First-principles data

Ba5Ag6C32 [P-31m]; r2SCAN+rVV10; ρ: 4.61 g cm⁻³; energy relative to the most stable decomposition products: 40 meV atom⁻¹; energy of cohesion: 6.53 eV atom⁻¹; density of states at the Fermi energy: 0.24 per eV per atom
glassy Hf21.6Al19.9O29.2N29.2; r2SCAN+rVV10 (remark: a learned potential made the glass); ε∞: 4.94; static dielectric constant ε0: 19.0
Pd9Au2Sn [P4/mmm]; DFT (r2SCAN); ε2 at 0.5 eV excluding the intraband (Drude) term: 151; ε2 at 0.75 eV excluding the intraband (Drude) term: 71; ε2 at 1 eV excluding the intraband (Drude) term: 45; ε2 at 1.25 eV excluding the intraband (Drude) term: 32; ε2 at 1.5 eV excluding the intraband (Drude) term: 24; ε2 at 2 eV excluding the intraband (Drude) term: 16
K4Ge9O20 [I41/a]; DFT (r2SCAN); electron DOS effective mass: 0.42 m_0; effective density of states at the conduction band edge at room temperature: 6.9e+18 per cm³; energy separation to the next conduction band: 1.25 eV; hole density-of-states effective mass: 34 m_0; valence band effective density of states Nv at room temperature: 4.9e+21 per cm³; energy separation between the two highest valence bands: 0.00 eV
LaNbO4 (lanthanum niobate) [Cmc21]; r2SCANh; ε∞: 4.72; lowest optical phonon frequency ω_opt(Γ): 17 1/cm; frequency of the highest optical mode at the Γ point (LO–TO splitting included): 854 1/cm
K2Au2SnS4 [P-1], Au-on-K antisite defect, 2i position, fractional coordinates 0.21, 0.19, 0.58; r2SCAN+rVV10 with HSE06 band edges; emission FWHM at room temperature for hole capture in charge state -2: 0.36 eV
InGaAsP [R3m], neutral In vacancy; DFT (r2SCAN); change in net spin moment caused by a single vacancy: 1.91 μ_B
ScZr2Sn [P4/mmm]; DFT (r2SCAN); 5p orbital population per Sn atom (occupied states): 3.2; occupied Sn 5p band center relative to the Fermi level: -2.89 eV
Nb3Cr8Al [R3m]; DFT (r2SCAN); PDOS(EF) of niobium 4d orbitals per eV per atom of Nb: 0.39; PDOS(EF) of chromium 3d orbitals per eV per atom of Cr: 0.60; PDOS(EF) of aluminum 3p orbitals per eV per atom of Al: 0.082
Ag8GeTe6 [P1]; r2SCAN+rVV10; distance to the convex hull: 14 meV atom⁻¹; energy of cohesion: 3.02 eV atom⁻¹; ρ: 7.28 g cm⁻³; SOC-corrected formation energy: -0.055 eV atom⁻¹ [lab value: Ag8GeTe6 (F-43m): formation enthalpy -217.5 kJ/mol (EMF with solid Ag+ electrolyte); Ag8GeTe6 (γ, cubic, F-43m): density 7.3 g/cm³ (X-ray density)]
GeHfO4 [C2221]; hybrid DFT (HSE06); calculated Eg^dir: 6.172 eV
Pb2ZnO2Cl2 [C2/m]; DFT-LDA; calculated electronic band gap: 2.3 eV
ScHfZr2O [P4/mmm]; DFT (r2SCAN) (remark: metallic, and in good metals electrons carry most of the heat); ratio of bulk modulus to shear modulus: 1.78; speed of longitudinal sound waves: 5.29 km/s; transverse sound velocity: 3.00 km/s; mean acoustic wave velocity: 3.33 km/s; Debye temperature (ΘD): 376 K; κL,min: 0.90 W m⁻¹ K⁻¹
Ca2Ge (dicalcium germanide) [Fm-3m]; hybrid DFT (HSE06); calculated smallest direct band-gap energy Eg,dir: 1.08 eV
Nb5GaP2 [I4/mcm]; DFT (r2SCAN); first-neighbor distance r(Nb–P): 2.54 angstrom; first-neighbor distance r(Nb–Ga): 2.78 angstrom
Rb2YIO6 [R-3m]; DFT (r2SCAN); formation energy from the elements: -1.8 eV atom⁻¹
Sc5PtAu4 [P4/mmm]; DFT (r2SCAN); bulk modulus: 123 GPa
KFe2Cl6 [P-1]; r2SCAN+U+rVV10; effective hole mass 8° away from the [10−1] direction: 44 m_0
Cr2Te3 (chromium(III) telluride) [P-31c]; hybrid DFT (HSE06); calculated electronic band gap: 0.0 eV
SnGe3 [P2/m]; r2SCAN+rVV10 (remark: doubtful: it includes the strain energy of another functional's geometry); formation energy from the elements: 0.1 eV atom⁻¹
Mg3Au2Sn [P4/mmm]; DFT (r2SCAN); lightness (L*): 93; a* value: 3; colour coordinate b*: 1; metric chroma C*ab: 3
ScPo [P63/mmc]; DFT (PBEsol); net magnetization: 0.0 μ_B/atom
MgZnSe2 [Cm], Al atom occupying a Mg lattice site, 2a site (0.25, 0, 0.74), most favorable growth conditions for the defect; r2SCAN+rVV10 with HSE06 band edges; defect formation enthalpy with the Fermi energy at midgap: -0.38 eV
chromium aluminum carbide MAX phase [P63/mmc]; DFT (r2SCAN); density of electronic states at εF: 0.43 per eV per atom
Ta2Te3 [C2/m]; r2SCAN+rVV10; 5d orbital population per Ta atom (occupied states): 4.1; occupied Ta 5d band center relative to the Fermi level: -2.31 eV; 5s orbital population per Te atom (occupied states): 1.8; occupied Te 5s band center relative to the Fermi level: -11.47 eV; 5p orbital population per Te atom (occupied states): 4.2; occupied Te 5p band center relative to the Fermi level: -3.20 eV
MnPt5 [Cmmm]; WC; D(E) averaged from about 0.2 eV below to about 0.2 eV above EF: 1.052 states/eV per atom; spin polarisation of the electronic states near the Fermi level: 23.09 %; maximum local spin moment: 3.671 μ_B
Hf2ZrN [Cmmm], (021) surface; DFT (r2SCAN); WF: 3.3 eV
ScMo [Imma]; DFT (r2SCAN); wavelength of the reflectance dip: 660 nm; reflectivity at the dip wavelength: 52 %
Mg2PtGa3 [P63/mmc], spin-unpolarized; DFT (r2SCAN); ρ: 7.53 g cm⁻³; energy of cohesion: 3.41 eV atom⁻¹; density of states at the Fermi energy: 0.208 per eV per atom
ZnFeAlO4 [Imma], at 300 K; r2SCAN+U; cubic force at classical thermal amplitudes (% of harmonic): 14; percentage contribution of four-phonon processes to the scattering of heat-carrying phonons: 3; percentage of lattice thermal conductivity from wave-like tunnelling: 2
Sc6ZnBi2 [P-62m]; DFT (r2SCAN); formation energy from the elements: -0.5 eV atom⁻¹
CaAu2InGa [P4/nmm]; DFT (r2SCAN); 4s orbital population per Ga atom (occupied states): 1.4; occupied Ga 4s band center relative to the Fermi level: -6.47 eV; 4p orbital population per Ga atom (occupied states): 2.5; occupied Ga 4p band center relative to the Fermi level: -3.28 eV